According to r²SCAN+rVV10, Cr1 K3 Sc3 Te8 (space group R-3m, No. 166) has a minimum Cr–Te interatomic distance of 2.81 Å, a minimum Sc–Te interatomic distance of 2.91 Å and a minimum K–Te interatomic distance of 3.45 Å.

According to DFT-PBEsol, Ga1 Nb1 Pd1 (space group P6_3/mmc, No. 194) has a room-temperature resistivity of 30.7 μΩ-cm.

According to r²SCAN+rVV10, ordered Ta0.25Nb0.75Te2 (space group P-6m2, No. 187) has a ρλ along the worst axis of 756 ×10⁻¹⁶ Ω m² and a current spin polarization of 0.0 %.

According to r²SCAN+rVV10, R-3m CdCN2(01-12) on Fm-3m SrO(100) has a work of interfacial separation of 0.575 J/m2, a shortest interfacial contact distance of 2.28 Å and a dipole-induced potential shift at the interface of 1.18 eV.

At the rev-vdW-DF2 level, Ni1 O1 (space group I4/mmm, No. 139) (FM configuration) shows an average volume per atom of 8.9 Å3/atom. In the lab, Ni1 O1 (Fm-3m) shows a volume of 9.08 Å³/atom (diffraction).

At the DFT (LDA) level, a 2D form of Bi2 F12 Zn1 shows a valence band maximum below the vacuum level of 10.43 eV.

At the hybrid DFT (HSE06) level, Cl6 K2 Rb1 U1 (space group R3, No. 146) shows a maximum absolute local magnetic moment on U (atomic-sphere integration) of 2.73 μ_B.

According to r²SCAN+D3(BJ), a 2D form of Sn1 Te8 Ti1 Zr2 (space group P2/m, No. 10) (1-layer-thick film) has a DOS within ~0.2 eV of E_F of 0.247 states/eV per atom.

According to r²SCAN+U+rVV10, I6 Nb1 Ti1 (space group C2/m, No. 12) has a hole mass parallel to the c-axis of 0.34 m_e, a hole effective mass along the a axis of 3.7 m_e and a hole eff. mass (b direction) of 7.5 m_e.

At the DFT (r2SCAN) level, Al2 Ba1 Si2 (space group P-3m1, No. 164) shows a volume-specific absorption cross-section σ_abs/V of a small sphere in H₂O (400–700 nm) of 6.9 μm²/μm³ and a volume-specific absorption cross-section σ_abs/V of a small sphere in H₂O (700–1350 nm) of 3.3 μm²/μm³.

At the r²SCAN+rVV10 level, Ac1 Se2 Tl1 (space group R-3m, No. 166) shows a distance to the convex hull of 30 meV/atom, a cohesive energy E_c of 4.54 eV per atom, a density ρ of 7.24 g/cm3 and a formation energy with SOC of -1.600 eV per atom.

According to GW (G₀W₀@HSE06), Cl1 La1 Te1 (space group P4/nmm, No. 129) has a calculated band-gap energy of 1.45 eV.

At the DFT (r2SCAN) level, ZrAgAuZn (space group F-43m) shows an elastic modulus c11 of 146 GPa, an elastic modulus c12 of 124 GPa and an elastic modulus c44 of 57.7 GPa.

At the rev-vdW-DF2 level, ordered Zr0.5Ti0.5Se1.5Te0.5 (space group Cm, No. 8) shows an average volume per atom of 24.7 Å3/atom.

According to r²SCAN+rVV10 with HSE06 band edges, a F-for-Cl substitution in CdC4N2H4Cl2 (space group C2/m, No. 12) (chemical potential limit: equilibrium with host decomposition phases) (remark: further charges may be stable) has an E_form (E_F at midgap) of 0.40 eV.

At the DFT (r2SCAN) level, LaAg3Ti4O12 (space group Im-3) shows a mean Ag Bader volume of 14.9 Å³, a mean La Bader volume of 16.0 Å³, a mean Ti Bader volume of 6.8 Å³ and a mean O Bader volume of 11.3 Å³.